{"compound": "CaPtBi", "space_group": "F4̄3m", "method": "r²SCAN+rVV10", "shear modulus [GPa]": 29.4, "Young's modulus [GPa]": 78.0, "Poisson ratio": 0.33, "density [g/cm³]": 9.73, "hydrostatic bulk modulus [GPa]": 75.6, "universal anisotropy index": 0.31}
{"compound": "AgTiTeO6", "space_group": "C2/c", "method": "r2SCAN", "shear modulus [GPa]": 42.6, "Young's modulus [GPa]": 111, "Poisson ratio": 0.30, "density [g/cm³]": 5.64, "hydrostatic bulk modulus [GPa]": 80.4, "universal anisotropy index": 1.3}
{"compound": "Sc₂Sn₅", "space_group": "Pmmn", "method": "r2SCAN", "shear modulus [GPa]": 39.5, "Young's modulus [GPa]": 99.1, "Poisson ratio": 0.26, "density [g/cm³]": 6.71, "hydrostatic bulk modulus [GPa]": 67.0, "universal anisotropy index": 0.37}
{"compound": "zircon-type HoPO₄", "expt.": "Young's modulus = 170 GPa (polycrystal, 98% dense), Poisson's ratio = 0.299 (polycrystal, 98% dense), bulk modulus = 152 GPa (zircon, single crystal, 300 K, high-pressure single-crystal XRD)", "method": "r2SCAN", "shear modulus [GPa]": 70.5, "Young's modulus [GPa]": 184, "Poisson ratio": 0.31, "density [g/cm³]": 6.12, "hydrostatic bulk modulus [GPa]": 155, "universal anisotropy index": 3.0}
{"compound": "Mg₂Pd₅Te", "space_group": "Pbam", "method": "r2SCAN", "shear modulus [GPa]": 29, "Young's modulus [GPa]": 81}
{"compound": "Ti₄NbGe₃", "space_group": "I4/mcm", "method": "r2SCAN", "shear modulus [GPa]": 74.1, "Young's modulus [GPa]": 191, "Poisson ratio": 0.28, "density [g/cm³]": 6.47, "hydrostatic bulk modulus [GPa]": 146, "universal anisotropy index": 0.87}
{"compound": "SrMgCu₂Ge₂", "space_group": "P3̄m1", "method": "r2SCAN", "shear modulus [GPa]": 44.7, "Young's modulus [GPa]": 111, "Poisson ratio": 0.24, "density [g/cm³]": 5.60, "hydrostatic bulk modulus [GPa]": 69.0, "universal anisotropy index": 0.64}
{"compound": "Sc3Ru2Si4", "space_group": "C2/m", "method": "r2SCAN", "shear modulus [GPa]": 74.2, "Young's modulus [GPa]": 188, "Poisson ratio": 0.27, "density [g/cm³]": 5.02, "hydrostatic bulk modulus [GPa]": 132, "universal anisotropy index": 0.43}
{"compound": "KLi₂BO₃", "space_group": "Pnma", "expt.": "density = 2.2 g/cm³ (single crystal, directly measured density)", "method": "r2SCAN", "shear modulus [GPa]": 22.7, "Young's modulus [GPa]": 59.4, "Poisson ratio": 0.31, "density [g/cm³]": 2.28, "hydrostatic bulk modulus [GPa]": 50.6, "universal anisotropy index": 0.58}
{"compound": "Mn₄Fe₁₀AlB₄", "space_group": "P4̄m2", "method": "r2SCAN", "shear modulus [GPa]": 102, "Young's modulus [GPa]": 259}
{"compound": "Sr3Rh7Zn2", "space_group": "R-3m", "method": "r2SCAN", "shear modulus [GPa]": 47.3, "Young's modulus [GPa]": 126, "Poisson ratio": 0.33, "density [g/cm³]": 8.53, "hydrostatic bulk modulus [GPa]": 124, "universal anisotropy index": 0.22}
{"compound": "BaCo₂Ga₆Al₃", "space_group": "P6/mmm", "method": "r2SCAN", "shear modulus [GPa]": 64.6, "Young's modulus [GPa]": 155, "Poisson ratio": 0.20, "density [g/cm³]": 6.04, "hydrostatic bulk modulus [GPa]": 86.9, "universal anisotropy index": 0.08}
{"compound": "ScTi₃Ru₄", "space_group": "Pmmm", "method": "r2SCAN", "shear modulus [GPa]": 104, "Young's modulus [GPa]": 268, "Poisson ratio": 0.29, "density [g/cm³]": 8.28, "hydrostatic bulk modulus [GPa]": 208, "universal anisotropy index": 0.41}
{"compound": "SrIr₂Al₃", "space_group": "Cmcm", "method": "r2SCAN", "shear modulus [GPa]": 52.1, "Young's modulus [GPa]": 135, "Poisson ratio": 0.30, "density [g/cm³]": 8.07, "hydrostatic bulk modulus [GPa]": 105, "universal anisotropy index": 1.2}
{"compound": "In₈Sn", "space_group": "I4/mmm", "method": "r2SCAN", "shear modulus [GPa]": 5.5, "Young's modulus [GPa]": 15.9, "Poisson ratio": 0.44, "density [g/cm³]": 7.25, "hydrostatic bulk modulus [GPa]": 42.8, "universal anisotropy index": 12}
{"compound": "FeB₃", "space_group": "P6̄m2", "method": "r2SCAN", "shear modulus [GPa]": 192, "Young's modulus [GPa]": 453}
{"compound": "TiVWAl", "space_group": "F4̄3m", "method": "r2SCAN", "shear modulus [GPa]": 82.2, "Young's modulus [GPa]": 212, "Poisson ratio": 0.29, "density [g/cm³]": 8.49, "hydrostatic bulk modulus [GPa]": 168, "universal anisotropy index": 0.55}
{"compound": "ScZr₂InN", "space_group": "P4/mmm", "method": "r2SCAN", "shear modulus [GPa]": 39.7, "Young's modulus [GPa]": 108, "Poisson ratio": 0.37, "density [g/cm³]": 6.55, "hydrostatic bulk modulus [GPa]": 135, "universal anisotropy index": 5.5}
{"compound": "GaAl₃Sb₄", "space_group": "P4̄3m", "method": "r²SCAN+rVV10", "shear modulus [GPa]": 32.7, "Young's modulus [GPa]": 82.3, "Poisson ratio": 0.26, "density [g/cm³]": 4.56, "hydrostatic bulk modulus [GPa]": 56.9, "universal anisotropy index": 0.46}
{"compound": "LaCo₈P₅", "space_group": "Pmmn", "method": "r2SCAN", "shear modulus [GPa]": 102, "Young's modulus [GPa]": 258, "Poisson ratio": 0.27, "density [g/cm³]": 7.41, "hydrostatic bulk modulus [GPa]": 183, "universal anisotropy index": 0.09}
{"compound": "TaN", "space_group": "P6₃/mmc", "expt.": "TaN (hexagonal): Young's modulus = 590 GPa", "method": "r2SCAN", "shear modulus [GPa]": 249, "Young's modulus [GPa]": 608}
{"compound": "SrMn₂Pt₃", "space_group": "P6/mmm", "method": "r2SCAN", "shear modulus [GPa]": 58.6, "Young's modulus [GPa]": 151, "Poisson ratio": 0.29, "density [g/cm³]": 11.5, "hydrostatic bulk modulus [GPa]": 119, "universal anisotropy index": 0.08}
{"compound": "Pd₅AuZn₄", "space_group": "P4/mmm", "method": "r2SCAN", "shear modulus [GPa]": 53.0, "Young's modulus [GPa]": 143, "Poisson ratio": 0.35, "density [g/cm³]": 11.5, "hydrostatic bulk modulus [GPa]": 162, "universal anisotropy index": 1.6}
{"compound": "TiTa₂Mo₅", "space_group": "I4/mmm", "method": "r2SCAN", "shear modulus [GPa]": 74.9, "Young's modulus [GPa]": 203, "Poisson ratio": 0.36, "density [g/cm³]": 11.5, "hydrostatic bulk modulus [GPa]": 236, "universal anisotropy index": 0.61}